According to r2SCAN+rVV10, LaSb2 (No. 64) has a convex hull distance ΔE_hull of 0.0 meV/atom, a cohesive energy Ec of 4.32 eV atom⁻¹, a density of states at the Fermi energy of 0.27 per eV per atom, a bare Sommerfeld coefficient of 1.92 mJ/(mol K²), a D_calc of 6.90 g/cc and a DFT+SOC formation energy of -1.049 eV atom⁻¹. Experiment gives LaSb2 (Cmce) a formation enthalpy of -276 kJ/mol, or -0.954 eV/atom (300 K, direct-reaction isoperibol calorimetry). At the r²SCAN level, ScIrAl (No. 62) shows a convex hull distance ΔE_hull of 21 meV/atom, a cohesive energy Ec of 5.95 eV atom⁻¹, a density of states at the Fermi energy of 0.54 per eV per atom, a bare Sommerfeld coefficient of 3.81 mJ/(mol K²), a D_calc of 8.58 g/cc and a DFT+SOC formation energy of -1.027 eV atom⁻¹. At the r²SCAN level, BaYbZn2Sn2 (No. 164) shows a convex hull distance ΔE_hull of 2 meV/atom, a cohesive energy Ec of 2.87 eV atom⁻¹, a density of states at the Fermi energy of 0.32 per eV per atom, a bare Sommerfeld coefficient of 4.56 mJ/(mol K²), a D_calc of 6.96 g/cc and a DFT+SOC formation energy of -0.622 eV atom⁻¹. According to r²SCAN, Sc4MgAu5 (No. 123) has a convex hull distance ΔE_hull of 17 meV/atom, a cohesive energy Ec of 4.31 eV atom⁻¹, a density of states at the Fermi energy of 0.56 per eV per atom, a bare Sommerfeld coefficient of 13.1 mJ/(mol K²), a D_calc of 10.36 g/cc and a DFT+SOC formation energy of -0.842 eV atom⁻¹.